When MgAl2S4 (Pc) is calculated with PET-MAD, harmonic, at constant volume, on a structure that the potential relaxed and DFT didn't, the harmonic heat capacity at 298 K by a learned potential is 147.7 J/(mol K). We ran PBEsol, harmonic, at constant volume on Ta6BeSn2 (#189) (element: Sn) and found that its constant-volume heat capacity at 298 K (PBEsol, harmonic approximation) is 205.2 J/(mol K). When BaMg2Bi2 (#164) is calculated with PET-OMAD-S (machine-learned potential), the frequency of the lowest Γ-point optical mode (negative values denote imaginary frequencies) is 50.76 1/cm, the mean coefficient of linear thermal expansion at T = 300 K is 17.08 ppm/K, the linear thermal expansion coefficient perpendicular to the c axis at 300 K is 11.13 ppm/K, the linear thermal expansivity along c at 300 K is 28.97 ppm/K, the mean Gruneisen parameter ⟨γ⟩ (300 K) is 1.372 and the isobaric heat capacity C_p at T = 300 K is 123.10 J/(mol K). When BaAc2PtO5 (#127) (element: Ba) is calculated with PBEsol, harmonic, at constant volume, the constant-volume heat capacity at 298 K (PBEsol, harmonic approximation) is 193.5 J/(mol K). We ran PET-OMAD-S (machine-learned potential) on LiPd (#187) and found that its frequency of the lowest Γ-point optical mode (negative values denote imaginary frequencies) is 188.9 1/cm, its mean coefficient of linear thermal expansion at T = 300 K is 13.62 ppm/K, its linear thermal expansion coefficient perpendicular to the c axis at 300 K is 15.68 ppm/K, its linear thermal expansivity along c at 300 K is 9.498 ppm/K, its mean Gruneisen parameter ⟨γ⟩ (300 K) is 1.349 and its isobaric heat capacity C_p at T = 300 K is 44.60 J/(mol K). When ScZr2NbC4 (#139) is calculated with r²SCAN, harmonic, the edge wavenumber ratio ν_high/ν_low for the first gap in the r2SCAN lattice vibration spectrum (1 in the absence of a gap) is 1.02, the zero-point energy (r2SCAN) is 71.0 meV atom⁻¹ and the vibrational entropy S_vib at 298 K (r2SCAN) is 132.8 J/(mol K). We ran PET-MAD, harmonic, at constant volume, on a structure that the potential relaxed and DFT didn't on CsCd4As3 (#123) (element: Cs) and found that its harmonic heat capacity at 298 K by a learned potential is 195.2 J/(mol K). We ran PBEsol, quasi-harmonic to first order, at constant pressure, with the electrons' part, if any on YPtSb (#186) and found that its heat capacity at constant pressure at 300 K by PBEsol is 74.1 J/(mol K). When antifluorite Li2S (#225) is calculated with LDA, the mean coefficient of linear thermal expansion at T = 300 K is 20.32 ppm/K, the mean Gruneisen parameter ⟨γ⟩ (300 K) is 1.191, the isobaric heat capacity C_p at T = 300 K is 62.82 J/(mol K) and the entropy at 298.15 K is 56.67 J/(mol K). As measured, it has a standard entropy of 61 J/(mol K) (298 K). When HgAl2Te4 (#82) is calculated with PET-OMAD-S (machine-learned potential), the frequency of the lowest Γ-point optical mode (negative values denote imaginary frequencies) is 40.34 1/cm, the mean coefficient of linear thermal expansion at T = 300 K is 6.898 ppm/K, the mean Gruneisen parameter ⟨γ⟩ (300 K) is 0.479, the isobaric heat capacity C_p at T = 300 K is 165.48 J/(mol K) and the entropy at 298.15 K is 294.91 J/(mol K). We ran PET-OMAD, quasi-harmonic to first order, at constant pressure (on a structure that the potential relaxed and DFT didn't) on W2ReSi2 (#127) and found that its molar heat capacity C_p at 300 K using a machine-learning force field is 110.0 J/(mol K). We ran PET-OMAD-S (machine-learned potential) on antifluorite Rb2Te and found that its mean coefficient of linear thermal expansion at T = 300 K is 35.59 ppm/K, its mean Gruneisen parameter ⟨γ⟩ (300 K) is 1.573, its isobaric heat capacity C_p at T = 300 K is 77.91 J/(mol K) and its entropy at 298.15 K is 166.35 J/(mol K). When SrCdBiH (P3m1) (element: Sr) is calculated with PBEsol, harmonic, at constant volume, the constant-volume heat capacity at 298 K (PBEsol, harmonic approximation) is 84.4 J/(mol K). When rock-salt NaF (Fm-3m) is calculated with GGA-PBE, the mean coefficient of linear thermal expansion at T = 300 K is 33.63 ppm/K, the mean Gruneisen parameter ⟨γ⟩ (300 K) is 1.585, the isobaric heat capacity C_p at T = 300 K is 47.68 J/(mol K) and the entropy at 298.15 K is 53.00 J/(mol K). As measured, NaF (Fm-3m) has a linear thermal expansion coefficient of 36 10⁻⁶/K (NaCl type), a Grüneisen parameter of 1.514 (rock salt, single crystal, 295 K, from expansion, bulk modulus and heat capacity), a heat capacity of 46.8 J/(mol K) (298 K) and a standard entropy of 51.5 J/(mol K) (villiaumite, 298 K). When CrP2 (#36) is calculated with PBEsol, harmonic, the upper bound over lower bound of the lowest phononic bandgap from DFT-PBEsol (taken as 1 without a gap) is 1.07, the PBEsol zero-point energy is 61.3 meV atom⁻¹ and the vibrational contribution to the entropy at T = 298 K from DFT-PBEsol is 52.2 J/(mol K). When ordered InP0.75As0.25 (#121) is calculated with GGA-PBEsol, the frequency of the lowest Γ-point optical mode (negative values denote imaginary frequencies) is 58.60 1/cm, the mean coefficient of linear thermal expansion at T = 300 K is 4.195 ppm/K, the mean Gruneisen parameter ⟨γ⟩ (300 K) is 0.548, the isobaric heat capacity C_p at T = 300 K is 45.94 J/(mol K) and the entropy at 298.15 K is 68.40 J/(mol K). When RbO3I (#160) is calculated with GGA-PBEsol, the frequency of the lowest Γ-point optical mode (negative values denote imaginary frequencies) is 81.18 1/cm, the mean coefficient of linear thermal expansion at T = 300 K is 38.90 ppm/K, the linear thermal expansion coefficient perpendicular to the c axis at 300 K is 43.01 ppm/K, the linear thermal expansivity along c at 300 K is 30.66 ppm/K, the mean Gruneisen parameter ⟨γ⟩ (300 K) is 1.626 and the isobaric heat capacity C_p at T = 300 K is 110.05 J/(mol K). We ran GGA-PBEsol on zinc-blende SnC and found that its mean coefficient of linear thermal expansion at T = 300 K is 4.121 ppm/K, its mean Gruneisen parameter ⟨γ⟩ (300 K) is 0.866, its isobaric heat capacity C_p at T = 300 K is 37.04 J/(mol K) and its entropy at 298.15 K is 40.32 J/(mol K). We ran PET-OMAD-S (machine-learned potential) on rock-salt NbC (#225) (under 5 GPa) and found that its mean coefficient of linear thermal expansion at T = 300 K is 9.055 ppm/K, its mean Gruneisen parameter ⟨γ⟩ (300 K) is 2.756, its isobaric heat capacity C_p at T = 300 K is 38.12 J/(mol K) and its entropy at 298.15 K is 39.60 J/(mol K). In experiments on NbC (Fm-3m) at ambient pressure, the heat capacity is 37.32 J/(mol K) (300 K) and the standard entropy is 34.98 J/(mol K) (single crystal, 298 K). In experiments on NbC (fcc, Fm-3m) at ambient pressure, the linear thermal expansion coefficient is 6.7 10⁻⁶/K. We ran r²SCAN, harmonic on LiPtH (P4/mmm) (element: H) and found that its edge wavenumber ratio ν_high/ν_low for the first gap in the r2SCAN lattice vibration spectrum (1 in the absence of a gap) is 1.89, its zero-point energy (r2SCAN) is 91.3 meV atom⁻¹, its vibrational entropy S_vib at 298 K (r2SCAN) is 59.1 J/(mol K), its centroid of the H-projected phonon DOS calculated with r2SCAN is 994 1/cm, its r²SCAN average force constant of hydrogen is 63 N/m and its one-dimensional root-mean-square displacement of hydrogen at 0 K from r2SCAN is 0.1357 Å. When LiRhIn2 (#225) is calculated with GGA-PBEsol, the frequency of the lowest Γ-point optical mode (negative values denote imaginary frequencies) is 141.5 1/cm, the mean coefficient of linear thermal expansion at T = 300 K is 15.11 ppm/K, the mean Gruneisen parameter ⟨γ⟩ (300 K) is 2.027, the isobaric heat capacity C_p at T = 300 K is 96.28 J/(mol K) and the entropy at 298.15 K is 140.84 J/(mol K). We ran PBEsol, harmonic on LiNiAl2 (#225) (element: Li) and found that its upper bound over lower bound of the lowest phononic bandgap from DFT-PBEsol (taken as 1 without a gap) is 1.5, its PBEsol zero-point energy is 53.6 meV atom⁻¹, its vibrational contribution to the entropy at T = 298 K from DFT-PBEsol is 85.6 J/(mol K), its Li-projected mean phonon frequency from PBEsol is 447 1/cm, its PBEsol average force constant of lithium is 86 N/m and its Li RMS thermal displacement per Cartesian direction at 0 K from PBEsol is 0.0778 Å. We ran PET-OMAD-S (machine-learned potential) on BaGaSnH (P3m1) and found that its entropy at 298.15 K is 135.92 J/(mol K). We ran PBEsol, harmonic on AlB2-type TbB2 and found that its vibrational contribution to the entropy at T = 298 K from DFT-PBEsol is 54.0 J/(mol K), its min ω_ph(q) over cell-doubling q (PBEsol, < 0 if imaginary) is 109 1/cm, its highest Γ-point phonon frequency without LO-TO splitting (PBEsol) is 597 1/cm, its ⟨ω_ph⟩ from PBEsol is 384 1/cm, its PBEsol zero-point energy is 71.4 meV atom⁻¹ and its upper bound over lower bound of the lowest phononic bandgap from DFT-PBEsol (taken as 1 without a gap) is 1.85. We ran PET-MAD, harmonic, at constant volume, on a structure that the potential relaxed and DFT didn't on Cu3RhCl6 (#146) and found that its harmonic heat capacity at 298 K by a learned potential is 230 J/(mol K). We ran a learned potential, harmonic, on a structure that the potential relaxed and DFT didn't on NaLaMgTeO6 (#146) and found that its edge ratio ν_high/ν_low of the lowest-lying vibrational band gap predicted by an ML potential (1 for a gapless spectrum) is 1.08, its E_ZP (ML potential) is 66.5 meV atom⁻¹ and its vibrational entropy at 298 K by a learned potential is 202 J/(mol K). When wurtzite BP (P63mc) is calculated with r²SCAN, quasi-harmonic to first order, at constant pressure, the heat capacity at constant pressure at 300 K (r2SCAN) is 29.4 J/(mol K). In experiments on BP (F-43m), the heat capacity is 29.6 J/(mol K) (300 K). We ran a learned potential, harmonic, on a structure that the potential relaxed and DFT didn't on CaNi2B2N (#139) and found that its edge ratio ν_high/ν_low of the lowest-lying vibrational band gap predicted by an ML potential (1 for a gapless spectrum) is 1.22, its E_ZP (ML potential) is 72.8 meV atom⁻¹ and its vibrational entropy at 298 K by a learned potential is 105.0 J/(mol K). When zinc-blende AlSb is calculated with PET-OMAD-S (machine-learned potential), the mean coefficient of linear thermal expansion at T = 300 K is 2.602 ppm/K, the mean Gruneisen parameter ⟨γ⟩ (300 K) is 0.300, the isobaric heat capacity C_p at T = 300 K is 45.50 J/(mol K) and the entropy at 298.15 K is 65.12 J/(mol K). As measured, it has a linear thermal expansion coefficient of 4.2 10⁻⁶/K (300 K), a Grüneisen parameter of 0.6 (high-temperature value, thermal expansion), a heat capacity of 11.07 cal/(mol K) (298 K) and a standard entropy of 63 J/(mol K) (zincblende, 298 K). We ran PET-OMAD-S (machine-learned potential) on CdS (#194) and found that its entropy at 298.15 K is 78.52 J/(mol K). As measured, CdS (wurtzite, P63mc) has a standard entropy of 71 J/(mol K) (298 K). We ran PBEsol, harmonic on LiGe (#123) and found that its upper bound over lower bound of the lowest phononic bandgap from DFT-PBEsol (taken as 1 without a gap) is 1.21, its PBEsol zero-point energy is 39.7 meV atom⁻¹, its vibrational contribution to the entropy at T = 298 K from DFT-PBEsol is 58.2 J/(mol K) and its constant-volume heat capacity at 298 K (PBEsol, harmonic approximation) is 45.0 J/(mol K). When rutile GeO2 (P42/mnm) is calculated with GGA-PBEsol, the frequency of the lowest Γ-point optical mode (negative values denote imaginary frequencies) is 150.8 1/cm, the mean coefficient of linear thermal expansion at T = 300 K is 5.478 ppm/K, the linear thermal expansion coefficient perpendicular to the c axis at 300 K is 6.907 ppm/K, the linear thermal expansivity along c at 300 K is 2.621 ppm/K, the mean Gruneisen parameter ⟨γ⟩ (300 K) is 1.199 and the isobaric heat capacity C_p at T = 300 K is 52.35 J/(mol K). Measurements on GeO2 (P42/mnm) find a linear thermal expansion coefficient of 4.51 10⁻⁶/K (tetragonal, 300 K, directional average), a linear thermal expansion coefficient of 7.01 10⁻⁶/K (tetragonal, in the basal plane, 300 K), a linear thermal expansion coefficient of 1.61 10⁻⁶/K (tetragonal, along c, 300 K), a Grüneisen parameter of 1.166 (rutile, 293 K, thermal, from Hill average bulk modulus, ultrasonic pulse) and a heat capacity of 50.166 J/(mol K) (tetragonal, 298 K).